Values from experiment

formula	unit-cell volume (measured)
Ge (P63/mmc, 8 atoms per cell, powder X-ray diffraction refinement)	180.7 Å³, or 22.59 Å³ per atom
Fe2W (hexagonal, P63/mmc, 12 atoms per cell)	149.1 Å³, or 12.42 Å³ per atom
PmIO (P4/nmm, Z = 2)	147.6 Å³, or 24.60 Å³ per atom
HoIn3 (Pm-3m, Z = 1, diffraction)	95.44 Å³, or 23.86 Å³ per atom
Ca3Al2Si3O12 (Ia-3d, Z = 8, 156 K, diffraction)	1661 Å³, or 10.38 Å³ per atom
NbMn2 (C14, P63/mmc, Z = 4)	163.9 Å³, or 13.66 Å³ per atom
NbTe4 (P4/mcc, Z = 2, diffraction)	288.8 Å³, or 28.88 Å³ per atom
Cs2NiP2S6 (P21/c, 22 atoms per cell, diffraction)	579.6 Å³, or 26.35 Å³ per atom
CaMg2Ni9 (PuNi3 type, R-3m, hexagonal axes, 36 atoms per cell)	495.6 Å³, or 13.77 Å³ per atom
Mn2Co3Ge (P63/mmc, Z = 2, X-ray diffraction)	154.6 Å³, or 12.88 Å³ per atom
K3Cu8Se6 (C2/m, 34 atoms per cell, 293 K, diffraction)	700.4 Å³, or 20.60 Å³ per atom
CeSn2Ir2 (P4/nmm, 10 atoms per cell, diffraction)	203.3 Å³, or 20.33 Å³ per atom
KTaO3 (cubic perovskite, Pm-3m, Z = 1)	63.47 Å³, or 12.69 Å³ per atom
Sr2TaGaO6 (I4/m, 20 atoms per cell, 298 K, diffraction)	245.4 Å³, or 12.27 Å³ per atom
Mo (Im-3m, 2 atoms per cell, diffraction)	31.14 Å³, or 15.57 Å³ per atom
C10H16N2O8Pd (P1, 37 atoms per cell, 200 K, diffraction)	319.9 Å³, or 8.65 Å³ per atom